Calculations on rhombohedral PdCoOSe (R3m) with MACE-MPA-0 (machine-learned potential) (remark: doubtful: it relaxed to a cell whose proportions differ from the given one's by over 8%) yield a minimum optical phonon frequency ω_min at the Γ point (imaginary modes negative) of 73.40 1/cm.
With GGA-PBEsol, we obtain for delafossite copper(I) aluminate (R-3m) (+1% biaxial strain in the (0001) plane) a minimum optical phonon frequency ω_min at the Γ point (imaginary modes negative) of 154.6 1/cm, a κ_l,avg (300 K) of 52.65 W/(m K), a phonon thermal conductivity perpendicular to the c-axis at 300 K of 46.06 W/(m K) and an orientation-averaged phonon thermal conductivity at 300 K for isotopically pure material of 53.41 W/(m K). As measured, unstrained CuAlO2 (delafossite, R-3m) has a thermal conductivity of 3.5 W/(m K) (298 K).
Calculations on tetragonal CuI (cuprous iodide) (P4/nmm) (+2% uniaxial strain along [110], other dimensions held) with LDA yield a minimum optical phonon frequency ω_min at the Γ point (imaginary modes negative) of 33.56 1/cm.
With r²SCAN, we obtain for CaF2-type nickel disilicide (at 8 GPa) a minimum optical phonon frequency ω_min at the Γ point (imaginary modes negative) of 347.0 1/cm, an EPC constant λ of 0.248 and an electronic mean free path at T = 300 K of 15.68 nm.
With PET-OMat-S (machine-learned potential), we obtain for Ba2Zr2Hf3O12 (R-3) a minimum optical phonon frequency ω_min at the Γ point (imaginary modes negative) of 82.74 1/cm.
With GGA-PBEsol, we obtain for tetragonal HfZr3N4 (I4/mmm) a minimum optical phonon frequency ω_min at the Γ point (imaginary modes negative) of 136.2 1/cm, a phonon contribution to the basal-plane electrical resistivity at 300 K of 11.24 micro-ohm cm, a c-axis electron-phonon resistivity at 300 K of 13.73 micro-ohm cm, an EPC constant λ of 0.684 and an electronic mean free path at T = 300 K of 6.125 nm.
Calculations on trigonal GaAl3Sb4 (P3m1) with GGA-PBEsol yield a minimum optical phonon frequency ω_min at the Γ point (imaginary modes negative) of 37.97 1/cm, a κ_l,avg (300 K) of 24.31 W/(m K), a phonon thermal conductivity perpendicular to the c-axis at 300 K of 26.32 W/(m K), a κ_L,c(300 K) of 20.28 W/(m K) and an orientation-averaged phonon thermal conductivity at 300 K for isotopically pure material of 24.71 W/(m K).
With GGA-PBEsol, we obtain for tetragonal K2PtBr4 (potassium tetrabromoplatinate) (P4/mmm) a minimum optical phonon frequency ω_min at the Γ point (imaginary modes negative) of 47.79 1/cm.
With PET-MAD-S 1.6 (machine-learned potential), we obtain for tetragonal TiSiC2 (P-4m2) a minimum optical phonon frequency ω_min at the Γ point (imaginary modes negative) of 294.5 1/cm, a κ_l,avg (300 K) of 136.5 W/(m K), a phonon thermal conductivity perpendicular to the c-axis at 300 K of 151.0 W/(m K), a κ_L,c(300 K) of 107.5 W/(m K) and an orientation-averaged phonon thermal conductivity at 300 K for isotopically pure material of 155.7 W/(m K).
With PBEsol+D3(BJ), we obtain for β-magnesium silicide (-0.75% biaxial strain in the (001) plane) a minimum optical phonon frequency ω_min at the Γ point (imaginary modes negative) of 287.2 1/cm.
Calculations on delafossite CuRhO2 (R-3m) with PET-OMAD-S (machine-learned potential) yield a minimum optical phonon frequency ω_min at the Γ point (imaginary modes negative) of 128.0 1/cm.
Calculations on rock-salt lanthanum monotelluride (-4.5% biaxial strain in the (111) plane, other dimensions held) with GGA-PBE yield a minimum optical phonon frequency ω_min at the Γ point (imaginary modes negative) of 169.5 1/cm.
With GFN1-xTB (tight binding), we obtain for hcp ruthenium metal (P63/mmc) a minimum optical phonon frequency ω_min at the Γ point (imaginary modes negative) of 157.2 1/cm.
With PBE+D3, we obtain for Be (P63/mmc) a minimum optical phonon frequency ω_min at the Γ point (imaginary modes negative) of 479.5 1/cm.
With GGA-PBEsol, we obtain for trigonal Zn2SSe (P3m1) a minimum optical phonon frequency ω_min at the Γ point (imaginary modes negative) of 58.92 1/cm.
Calculations on WC-type NbN (P-6m2) (+1% biaxial strain in the (11-20) plane) with GGA-PBEsol yield a minimum optical phonon frequency ω_min at the Γ point (imaginary modes negative) of 509.0 1/cm.
Calculations on monoclinic YGaAl2N4 (Pm) with GGA-PBEsol yield a minimum optical phonon frequency ω_min at the Γ point (imaginary modes negative) of 118.2 1/cm, an average high-frequency dielectric constant of 5.829 and a long-wavelength refractive index n_∞ averaged over polarisation directions of 2.414.
Calculations on trigonal InScN2 (P3m1) with GGA-PBEsol yield a minimum optical phonon frequency ω_min at the Γ point (imaginary modes negative) of 121.2 1/cm, a κ_l,avg (300 K) of 58.33 W/(m K), a phonon thermal conductivity perpendicular to the c-axis at 300 K of 67.06 W/(m K), a κ_L,c(300 K) of 40.87 W/(m K) and an orientation-averaged phonon thermal conductivity at 300 K for isotopically pure material of 58.60 W/(m K).
Calculations on trigonal CdHgS2 (P3m1) (at 4 GPa) with GGA-PBEsol yield a minimum optical phonon frequency ω_min at the Γ point (imaginary modes negative) of 21.72 1/cm.
Calculations on alpha-calcium fluoride (-2% biaxial strain in the (001) plane) with GGA-PBEsol yield a minimum optical phonon frequency ω_min at the Γ point (imaginary modes negative) of 271.2 1/cm, a κ_l,avg (300 K) of 11.86 W/(m K), a phonon thermal conductivity perpendicular to the c-axis at 300 K of 11.90 W/(m K), a κ_L,c(300 K) of 11.78 W/(m K) and an orientation-averaged phonon thermal conductivity at 300 K for isotopically pure material of 11.94 W/(m K). As measured, unstrained CaF2 (Fm-3m) has a thermal conductivity of 10 W/(m K) (300 K), a thermal conductivity of 10 W/(m K) (295 K) and a thermal conductivity of 10.1 W/(m K) (300 K).
Calculations on tetragonal GaBP2 (P-4m2) (at 4.5 GPa) with GGA-PBEsol yield a minimum optical phonon frequency ω_min at the Γ point (imaginary modes negative) of 157.1 1/cm, a κ_l,avg (300 K) of 89.14 W/(m K), a phonon thermal conductivity perpendicular to the c-axis at 300 K of 99.17 W/(m K), a κ_L,c(300 K) of 69.09 W/(m K) and an orientation-averaged phonon thermal conductivity at 300 K for isotopically pure material of 98.39 W/(m K).
Calculations on ferroelectric sodium nitrite with GGA-PBEsol yield a minimum optical phonon frequency ω_min at the Γ point (imaginary modes negative) of 129.0 1/cm.
Calculations on L12 YPt3 with SevenNet-l3i5 (machine-learned potential) yield a minimum optical phonon frequency ω_min at the Γ point (imaginary modes negative) of 101.4 1/cm.
Calculations on TiAgGa2 (I-4m2) with PET-OMat-S (machine-learned potential) yield a minimum optical phonon frequency ω_min at the Γ point (imaginary modes negative) of 92.99 1/cm.
With GGA-PBEsol, we obtain for layered hexagonal MgMoN2 (-2% biaxial strain in the (0001) plane) a minimum optical phonon frequency ω_min at the Γ point (imaginary modes negative) of 127.4 1/cm, a κ_l,avg (300 K) of 68.93 W/(m K), a phonon thermal conductivity perpendicular to the c-axis at 300 K of 85.88 W/(m K), a κ_L,c(300 K) of 35.04 W/(m K) and an orientation-averaged phonon thermal conductivity at 300 K for isotopically pure material of 87.62 W/(m K).
Calculations on nitratine (sodium nitrate) (R-3c) (at 5 GPa) with GGA-PBEsol yield a minimum optical phonon frequency ω_min at the Γ point (imaginary modes negative) of 26.94 1/cm.
With optB88-vdW, we obtain for 1T-TiSe2 (P-3m1) (at 1.5 GPa) a minimum optical phonon frequency ω_min at the Γ point (imaginary modes negative) of 127.5 1/cm.
Calculations on trigonal Ag2Ga3 (P-3m1) with r²SCAN yield a minimum optical phonon frequency ω_min at the Γ point (imaginary modes negative) of 43.52 1/cm.
Calculations on rhombohedral CdZnSe2 (R3m) (on the lattice of MgZnSe2) with PET-OMAD-S (machine-learned potential) yield a minimum optical phonon frequency ω_min at the Γ point (imaginary modes negative) of 36.31 1/cm.
With Stillinger-Weber (force field), we obtain for tetragonal Zn2HgSSe2 (I-4m2) a minimum optical phonon frequency ω_min at the Γ point (imaginary modes negative) of 74.07 1/cm.
Calculations on antifluorite Mg2Sn (Fm-3m) with GGA-PBEsol yield a minimum optical phonon frequency ω_min at the Γ point (imaginary modes negative) of 190.5 1/cm.
With PET-MAD-S 1.6 (machine-learned potential), we obtain for tetragonal GeSi3 (P-4m2) (-1% biaxial strain in the (100) plane) a minimum optical phonon frequency ω_min at the Γ point (imaginary modes negative) of 135.7 1/cm.